r2SCAN+rVV10 run on tetragonal NpCs2Se2Br2 (#139) finished: hull distance = 76 meV per atom, E_coh = 3.92 eV per atom, ρ = 5.01 g/cm^3, formation energy per atom including spin-orbit coupling = -1.798 eV per atom
r²SCAN run on rhombohedral LuNaPo2 (#166) finished: average electron effective mass = 0.45 m_e
r2SCAN with spin–orbit coupling run on cubic Sn3As4 (#215) finished: band gap Eg including spin-orbit coupling (r2SCAN) = 0.83 eV
r2SCAN with HSE06 band edges run on PdP2 (C2/c), As on P's site, in the growth that favours it most finished: defect formation energy ΔHD,q (q = 0, EF = EV) = 0.16 eV
GGA-PBEsol run on CsBr (P63/mmc) finished: cell volume per atom = 46.0 Å³/atom
PET-OMat-S (machine-learned potential) run on Nb3Pt5 (P4/mmm) finished: Voigt–Reuss–Hill shear modulus = 94.48 GPa, E_VRH = 247.3 GPa, C11 = 385.4 GPa, C12 = 86.87 GPa, C13 = 161.5 GPa, C33 = 353.9 GPa
r²SCAN run on tetragonal Rh3VTi4 (#123) finished: computed VBM–CBM gap = 0.00 eV
r²SCAN run on MgPdAgGa (F-43m) finished: real permittivity ε′ at 633 nm = -9.4, optical dielectric constant (imaginary part, 633 nm) = 1.4
r2SCAN+U and HSE06 run on triclinic V3InO8 (#1) finished: vibrational frequency with the highest IR intensity = 415 cm^-1, intensity of the strongest infrared line = 2208 km/mol, total infrared intensity = 14381 km/mol, largest ωLO among the polar modes = 1025 cm^-1
r2SCAN+rVV10 run on Ir(001) on top of bismite-type Bi2O3(−101) (remark: this method failed a lab check: a work of adhesion's change between two substrates) finished: reversible work per unit area to separate the interface into two free surfaces = 1.60 J/m^2, adhesion work (no more than twice the surface energy of the metal) = 1.60 J/m^2, wetting angle θ = 123 deg
r²SCAN run on cubic Al3FeBa (#221) finished: fractional change in magnetic moment per fractional change in volume = 3.81, inverse volume compressibility = 55.5 GPa
r2SCAN+U run on orthorhombic MoAlZnO4 (#63) finished: computed Eg (direct) = 2.75 eV
r²SCAN run on hexagonal WP (tungsten phosphide) (#194), NiAs-type starting geometry finished: cell volume per atom = 14.4 Å³/atom; vs measured: WP (Pnma): volume = 14.39 Å³/atom (diffraction)
r2SCAN+rVV10 run on tetragonal NbP(001) covered by tetragonal Zr2Si(001) finished: shortest distance across the interface = 2.78 Å
r2SCAN+rVV10 with HSE06 band edges run on Au(111) on top of calcite-type MgCO3(10−14) finished: electron injection barrier = 3.49 eV
r²SCAN run on hexagonal Zn3La4Si5 (#187) finished: unscreened Drude plasma energy = 2.90 eV, minimum Drude plasma frequency over polarization directions = 1.78 eV, lowest plasmon energy = 13.75 eV, opaque-surface solar absorptance α_sol = 48 %, daylight transmittance of a 10 nm film = 27 %, width of the photon-energy range with hyperbolic dispersion = 0.00 eV